Computed values

Sc3V2Si3 in P63/mcm, No. 193 by PBE => net magnetic moment μ 0.00 μB per atom
CsMnScTe3 in Cmcm, No. 63 by r2SCAN => net magnetic moment μ 0.00 μB per atom
BaLa7Bi8 in R-3m by r²SCAN+rVV10 => net magnetic moment μ 0.00 μB per atom
Gd2Re2Ni15 in R-3m, No. 166 by r2SCAN => net magnetic moment μ 0.44 μB per atom
CsCrF7 in R3, No. 146 by r²SCAN+rVV10 => net magnetic moment μ 0.00 μB per atom
CeAcSc2O6 in Pmc21, No. 26 by r²SCAN+U (remark: the magnetic order is undecided) => net magnetic moment μ 0.10 μB per atom
NaLiBi2 in Fm-3m, No. 225 by r²SCAN+rVV10 => net magnetic moment μ 0.00 μB per atom
2H-CdI2 by HSEsol => net magnetic moment μ 0.00 μB per atom
CsHoTe2 in I-42d, No. 122 by PBE (remark: 4f moments left out) => net magnetic moment μ 0.00 μB per atom
LaAlH6 in R-3m, No. 166 by HSE06 => net magnetic moment μ 0.00 μB per atom
Cs3Co2F9 in P1, No. 1 by r²SCAN+U (remark: the magnetic order is undecided) => net magnetic moment μ 0.57 μB per atom
beta-Ga2Se3 in Cc by r²SCAN+rVV10 => net magnetic moment μ 0.00 μB per atom
ZnBeTe2 in I-42d, No. 122 by HSE06 => net magnetic moment μ 0.00 μB per atom
SnIF in P3m1, No. 156 by r2SCAN => net magnetic moment μ 0.00 μB per atom
LaPS in Pnma, No. 62 by r2SCAN => net magnetic moment μ 0.00 μB per atom
Fe3S4 in C2/m, No. 12 by r2SCAN => net magnetic moment μ 0.01 μB per atom [observed: Fe3S4 (Fd-3m): saturation moment per atom 0.4843 μB (powder, 10 K, magnetometry)]
Hf5Si3N in Cmcm, No. 63 by r²SCAN+rVV10 => net magnetic moment μ 0.00 μB per atom
Zr4I5Br3 in Cm by HSEsol => net magnetic moment μ 0.00 μB per atom
ZrPdSb in Pnma by r2SCAN => net magnetic moment μ 0.00 μB per atom
SrCaSn in P4/nmm, No. 129 by r²SCAN+rVV10 => net magnetic moment μ 0.00 μB per atom
LiSbO3 in Fddd by r2SCAN => net magnetic moment μ 0.00 μB per atom
GdSi in Pnma, No. 62 by PBE => net magnetic moment μ 0.00 μB per atom [observed: saturation moment per atom 3.65 μB (single crystal, in a saturating field, 4.2 K, pulsed-field magnetization up to 40 T)]
NaLaEuF6 in P3, No. 143 by r2SCAN (remark: the magnetic order is undecided) => net magnetic moment μ 0.78 μB per atom
BaAg2SiTe4 in I222, No. 23 by r²SCAN+rVV10 => net magnetic moment μ 0.00 μB per atom